Formula  Space group  System  experiment  Functional  Remark  Result
AlSb (aluminum antimonide)  F$\bar{4}$3m, #216  -  hole mass 0.4 m_e (mean value), shear modulus 33 GPa (polycrystal, 298 K), Young's modulus 79.4 GPa (zincblende, isotropic polycrystal average), C11 87.69 GPa (single crystal, 298 K), C12 44.2 GPa (single crystal, 298 K, adiabatic)  DFT-PBEsol  -  hole conductivity effective mass (directional harmonic mean) 0.174 mₑ; G$_{VRH}$ 29.17 GPa; modulus of elasticity (Hill average) 74.10 GPa; elastic stiffness coefficient c$_{11}$ 80.73 GPa; elastic stiffness coefficient c$_{12}$ 40.17 GPa
Ti$_{2}$CS  P6$_{3}$/mmc, #194  -  density 4.644 g/cm³ (Ti4C2S2 type, 298 K, theoretical density)  DFT-r2SCAN  -  crystal density 4.66 g/cc; cohesive energy (E$_{coh}$) 6.41 eV atom⁻¹; total DOS at the Fermi energy 0.24 per eV per atom
K3NaAu2As2  C2/m  -  -  r2SCAN+rVV10  -  frequency of the lowest-lying optic mode at the zone centre 21 1/cm; top of the phonon spectrum at Γ with the LO–TO correction applied 282 1/cm
AuPO$_{4}$ (gold(III) phosphate)  Ibam, #72  -  -  DFT-HSE06  -  theoretical E$_{g}$^dir 2.80 eV
YAuSn  P6$_{3}$mc, #186  -  -  r2SCAN, from the Fermi surface  -  mean plasma frequency 1.54 eV
Ruddlesden-Popper Sr3Fe2O6  I4/mmm  -  -  DFT-HSE06  -  electronic band gap at the HSE06 level 3.25 eV
InGeTe$_{3}$  R$\bar{3}$, #148  temperature: 300  thermal conductivity 1.083 W/(m K) (polycrystal, 300 K, less the electrons' part, total conductivity less the Wiedemann-Franz electronic part)  Boltzmann equation in r2SCAN+rVV10  -  average lattice thermal conductivity at room temperature from the Boltzmann transport equation with r2SCAN 1.77 W m-1 K-1; r2SCAN BTE phonon thermal conductivity κ$_{ph}$ in the direction of poorest heat conduction at room temperature 0.71 W m-1 K-1; maximum-to-minimum directional phonon thermal conductivity ratio at room temperature from vdW-corrected r²SCAN 3.3; r2SCAN+vdW average phonon linewidth-to-frequency ratio at room temperature 2.7 %; fractional contribution of intermode tunnelling to κ$_{ph}$ at room temperature from the phonon Boltzmann equation in r2SCAN 6 %
ScInAlN$_{3}$  P3m1, #156  neutral vacancy on the Al sublattice, 24-atom supercell  -  HSEsol  doubtful: the moment doesn't fit the electron count, so bands are partly filled on this k-mesh  theoretical widest gap in the density of states around E$_{F}$ 1.387 eV; theoretical electronic gap between occupied and empty levels 0.000 eV; total spin moment m$_{s}$ of the cell 1.999 Bohr magnetons; max. atomic spin moment m$_{s}$ 0.436 Bohr magnetons
CsFeO$_{2}$  Ima2, #46  transition: Néel  -  r2SCAN linear response  -  Curie-Weiss temperature from linear response -1554 K; linear-response magnon bandwidth W 188 meV; spin-wave velocity (linear response) 61.4 km/s
CuAu-ordered GaP$_{0.5}$As$_{0.5}$  -  -3% biaxial strain parallel to (001)  -  DFT (LDA)  -  E(ε) − E(0) 16.84 meV per atom; average in-plane stress (σ$_{xx}$ + σ$_{yy}$)/2 (tensile > 0) -4.420 GPa
LaLuO$_{3}$ (lanthanum lutetium oxide)  P$\bar{6}$m2, #187  -  -  PET-OMat-S (machine-learned potential)  -  minimum optical phonon frequency ω$_{min}$ at the Γ point (imaginary modes negative) 68.89 1/cm; κ$_{l}$,avg (300 K) 8.696 W m-1 K-1; in-plane (⊥ c) lattice thermal conductivity at room temperature 7.558 W m-1 K-1; lattice thermal conductivity in the c direction at room temperature 10.97 W m-1 K-1; direction-averaged lattice contribution to the thermal conductivity at room temperature with every element isotopically pure 8.699 W m-1 K-1
SrNiSi  Pnma, #62  -  -  r2SCAN+rVV10, for the best-conducting or the mean polarisation  above a zero of ε1 at 0.30 eV that is too damped to count  lowest plasmon resonance energy (max-conductivity or avg. polarization) 3.81 eV